Q: What does r2SCAN+U give for manganese tungstate (P2_1/c, #14)?
A: The bulk modulus is 160 GPa.
Experimentally, MnWO4 (P2/c) has a bulk modulus of 131 GPa (single crystal, high-pressure single-crystal diffraction of Macavei and Schulz).

Q: What does r2SCAN+rVV10 with HSE06 band edges give for a La-on-K antisite defect in potassium lanthanum sulfide (R-3m, #166) (growth conditions giving the lowest defect formation energy) (remark: further charges may be stable)?
A: The formation energy with Fermi level in mid gap is -1.59 eV.

Task: estimate the r²SCAN result for the Ag3SbF12(110) surface (P-1, #2) (outermost layer F, subsurface F and 2 F, from the bulk band edges).
Answer: surface electron affinity 8.13 eV

Task: estimate the r²SCAN result for BaMnS3 (P6_3/mmc, #194) (remark: elastically unstable).
Answer: elastic constant (C11) 89.3 GPa, elastic constant (C12) 31.0 GPa, elastic constant (C13) 21.9 GPa, elastic constant (C33) 108 GPa and elastic constant (C44) -4.2 GPa

Q: What does r2SCAN+U+rVV10 give for the Sr2FeO3Br(001) surface (P4/nmm, #129) (outermost layer Br, subsurface Sr)?
A: The moment within spheres of topmost atoms (Fe) is 3.76 μB.

Q: What does PBEsol give for Ni2CuSn4 (R-3m, #166)?
A: The volume is 18.4 Å³/atom.

Q: What does r²SCAN give for Ca2Au2Al3 (C2/m)?
A: The resistivity times mean free path along worst axis is 20.0 ×10⁻¹⁶ Ω m².

Task: estimate the r²SCAN result for Pd3Zn (Pmmn, #59).
Answer: unscreened plasma energy of free electrons 3.98 eV, least unscreened plasma energy over polarisations 3.07 eV, plasmonic quality −ε1/ε2 at 633 nm 0.34, sunlight absorbed by an opaque piece 37 %, daylight through a 10 nm film 24 % and width of hyperbolic range 0.00 eV

Task: estimate the PET-OMat-S (machine-learned potential) result for Y3Ru2Ga (P4/mmm, #123).
Answer: lowest optical phonon at the zone centre (negative if imaginary) 64.90 cm⁻¹

Task: estimate the RPBE result for the (010) surface of Na2CaNi (Cmcm) (slab: large).
Answer: adsorption energy of H by RPBE 0.21 eV, adsorption energy of CO by RPBE -0.13 eV and adsorption energy of H less that of CO by RPBE 0.33 eV

Q: What does HSE06 give for Cs4K2CuSi2O8 (P4_2/mnm, #136)?
A: The calculated least direct gap is 4.19 eV.

Task: estimate the HSE06+D3 result for C3H9ClPb (P2_1/m, #11) (under an applied pressure of 4 GPa).
Answer: density 3.662 g/cm³, mean distance to the nearest neighbour 1.265 Å and mean distance from the Pb site to its 3 nearest neighbours 2.183 Å

Q: What does r2SCAN+rVV10 give for C18H14AuCl2PSe (P-1)?
A: The electrons per atom (filled shells, Au 5d) is 9.1, the band centre from the valence band top (filled shells, Au 5d) is -3.68 eV, the electrons per atom (filled shells, C 2p) is 3.1, the electrons per atom (filled shells, P 3p) is 2.7, the electrons per atom (filled shells, H 1s) is 0.7 and the band centre from the valence band top (filled shells, H 1s) is -5.47 eV.

Task: estimate the r2SCAN+rVV10 result for the Y3Pd2(21-31) surface (R-3, #148).
Answer: surface energy 1.25 J/m2

Q: What does r²SCAN give for CuMgO2 (I4_1/amd, #141) (300 K)?
A: The cubic forces at classical thermal displacements percent of harmonic is 17, the four phonon percent of heat carrying phonons scattering is 12 and the tunnelling percent of conductivity is 3.

Task: estimate the r2SCAN+U result for NaLi3Fe2Ti2(PO4)6 (R3, #146).
Answer: volume 11.8 Å³/atom

Q: What does r²SCAN give for CsKNa2Te2 (P4mm, #99) ((110) biaxial strain, ε = +2.4%)?
A: The lowest optical phonon at the zone centre (negative if imaginary) is 45.53 cm⁻¹.

Task: estimate the r²SCAN result for tetragonal yttrium fluorosulfide.
Answer: electron Frohlich coupling 1.42, electron polaron binding 67 meV, electron polaron mass 0.54 m_e, hole Frohlich coupling 1.95, hole polaron binding 94 meV and hole polaron mass 1.1 m_e

Q: What does r²SCAN give for the a-Ge0.5Si0.5O1.22N0.52/4H-SiC heterojunction (remark: a learned potential made the glass)?
A: The insulator density is 3.251 g/cm³ and the insulator's optical permittivity is 2.852.

Q: What does r²SCAN give for ZrAu2Zn (Fm-3m)?
A: The colour CIELAB (L*) is 74, the colour CIELAB (a*) is -3, the colour CIELAB (b*) is 1 and the colour CIELAB (C*) is 3.

Task: estimate the r²SCAN result for ThGeO4 (I41/amd) (at 300 K).
Answer: lattice thermal conductivity within one 100 nm grain (a) 6.5 W/(m K), lattice thermal conductivity within one 100 nm grain (b) 6.5 W/(m K) and lattice thermal conductivity within one 100 nm grain (c) 6.9 W/(m K)

Q: What does r2SCAN+rVV10 give for Cs4HfTe4 (I-42m)?
A: The volume is 49.9 Å³/atom.

Task: estimate the HSE06 result for a defect pair of P at the C position and O at the C position in 4H-silicon carbide.
Answer: transition level above valence band (+3/+1) 1.26 eV and transition level below conduction band (+3/+1) 1.88 eV

Task: estimate the r2SCAN+rVV10 result for C4H16CaCl2N8O4 (P21/c).
Answer: mean Bader basin volume (Ca) 12.2 Å³, mean Bader basin volume (C) 3.9 Å³, mean Bader basin volume (O) 16.5 Å³, mean Bader basin volume (N) 16.7 Å³, mean Bader basin volume (H) 3.1 Å³ and mean Bader basin volume (Cl) 34.5 Å³

Q: What does r²SCAN give for Sc6Ir5Cu (Immm, #71)?
A: The states at Fermi level with spin-orbit coupling is 0.39 per eV per atom and the cohesive energy with spin-orbit coupling is 5.97 eV/atom.

Q: What does r²SCAN give for Pb7SnTe8 (Fm-3m, #225)?
A: The mean polar phonon is 14 meV and the mean phonon is 9 meV.

Task: estimate the G0W0 from r2SCAN result for θ-tantalum nitride (P-6m2, #187).
Answer: lifetime of electrons at 2 eV by G0W0 25.7 fs, inelastic mean free path of electrons at 2 eV by G0W0 18.1 nm, inelastic mean free path of electrons at 5 eV by G0W0 2.0 nm, lifetime of holes at 2 eV by G0W0 17.9 fs and inelastic mean free path of holes at 2 eV by G0W0 7.7 nm

Task: estimate the r²SCAN result for YZnF5 (C2/c, #15) (300 K).
Answer: lattice thermal conductivity 2.8 W/(m K), isotopically pure lattice thermal conductivity 2.8 W/(m K), lattice thermal conductivity in 100 nm grains 2.5 W/(m K), lattice thermal diffusivity 1.1 mm²/s, isochoric heat capacity 2.48 MJ/(m³ K) and heat capacity weighted anharmonic linewidth percent of frequency 6.6

Q: What does r²SCAN give for Ti7Ta5C9 (Cm, #8)?
A: The energy of formation is -0.89 eV/atom.

Q: What does DD-RSH-CAM give for an Y-on-Sr antisite defect in double perovskite Sr2YSbO6?
A: The transition level above valence band (+1/-1) is 5.92 eV and the transition level below conduction band (+1/-1) is 1.41 eV.

Q: What does r²SCAN give for Er2Ru3Si5 (Ibam, #72)?
A: The absorption of a small sphere in water (400 to 700 nm) is 11 μm²/μm³ and the absorption of a small sphere in water (700 to 1350 nm) is 4.8 μm²/μm³.

Task: estimate the r²SCAN result for Pd5GeSi (P4/mmm).
Answer: shear modulus 67.5 GPa, Young's modulus 180 GPa, Poisson ratio 0.33, density 10 g/cm³, hydrostatic bulk modulus 178 GPa and universal anisotropy index 0.40